| crystal | space group | system | observed | theory | result |
|---|---|---|---|---|---|
| BaCu<sub>2</sub>Al<sub>3</sub> | P6/mmm, No. 191 | - | - | r2SCAN meta-GGA | plasma frequency 4.85 eV; rms Fermi velocity 7.18 ×10⁵ m/s; resistivity times mean free path 15.9 ×10⁻¹⁶ Ω m²; lowest plasma frequency 4.63 eV; highest plasma frequency 5.25 eV; resistivity times mean free path along best axis 14.3 ×10⁻¹⁶ Ω m² |
| KAuSe | Cmcm, No. 63 | - | volume 29.27 Å³/atom (diffraction) | HSE06 hybrid DFT | volume 31.6 Å³/atom |
| Ca2P2O7 | P21/c | - | - | r2SCAN meta-GGA | electron Frohlich coupling 3.10; electron polaron binding 182 meV; electron polaron mass 1.0 m_e; hole Frohlich coupling 15.9; mean longitudinal polar phonon 56 meV |
| CsCa<sub>3</sub>Cu<sub>4</sub>Cl<sub>12</sub> | R32, No. 155 | - | - | r²SCAN+U+rVV10 | mean Bader charge (Cs) 0.88 e; mean Bader charge (Ca) 1.60 e; mean Bader charge (Cu) 0.74 e; mean Bader charge (Cl) -0.72 e |
| Ca<sub>2</sub>ZrWO<sub>6</sub> | P2<sub>1</sub>/c, No. 14 | - | - | r²SCAN+U and HSE06 | strongest infrared line 523 cm-1; strongest infrared line's intensity 1448 km/mol; total infrared intensity 11896 km/mol; highest polar longitudinal frequency 721 cm-1 |
| Na4FeO3 | Cc | at 300 K | - | r²SCAN+U | median free path (heat carriers) 8.9 nm; median speed (heat carriers) 2.5 km/s; median lifetime (heat carriers) 3.2 ps |
| Mg<sub>5</sub>CdS<sub>6</sub> | C2/m, No. 12 | - | - | r2SCAN meta-GGA | highest polar longitudinal frequency 391 cm-1 |
| Sc2InAlN4 | R3m | - | - | DFT (PBEsol) | lowest optical phonon at the zone centre (negative if imaginary) 112.0 cm⁻¹; mean electronic relative permittivity 9.006; long-wavelength refractive index (mean over directions) 3.001 |
| Ga<sub>7</sub>P<sub>3</sub>Sb<sub>4</sub> | Cm, No. 8 | boron on the gallium site (site 1 of 7), site fraction 1/21 | - | DFT (PBEsol) | substitution energy 1.04 eV |
| gamma-AgI | - | - | - | r²SCAN+rVV10 | distance to the next valence band 0.00 eV |
| Sc<sub>5</sub>Si<sub>3</sub> | I4/mcm, No. 140 | - | Sc5Si3 (P63/mcm): band gap 0 eV (metallic, no gap) | r2SCAN meta-GGA | calculated band gap 0.00 eV |
| C<sub>18</sub>H<sub>12</sub>N<sub>6</sub>NiS<sub>4</sub> | P-1, No. 2 | under an applied pressure of 3 GPa | - | r²SCAN+D3(BJ) | longest distance from C to its first shell of neighbours 1.399 Å; change in volume -11.89 % |
| Cs<sub>2</sub>RbMg<sub>3</sub>H<sub>9</sub> | R-3m, No. 166 | -1% [11-20] uniaxial strain | - | DFT (PBEsol) | energy relative to the unstrained cell 0.235 meV/atom; uniaxial stress, positive in tension -0.485 GPa |
| CaAgLaGa | F-43m, No. 216 | - | - | LAK | density of states within about 0.2 eV of the Fermi level 0.571 states/eV per atom; mean Fermi velocity 4.876 10⁵ m/s |
| GaAs | - | zinc–oxygen complex (Zn<sub>Ga</sub>–O<sub>As</sub>) | - | HSE06 hybrid DFT | binding energy (positive if they attract) (O_As(+1) + Zn_Ga(-1) → O_As–Zn_Ga(0)) 0.78 eV |
| Ca<sub>2</sub>LuRuO<sub>6</sub> | C2/m, No. 12 | - | - | r2SCAN meta-GGA | mean electron mass 0.95 m_e |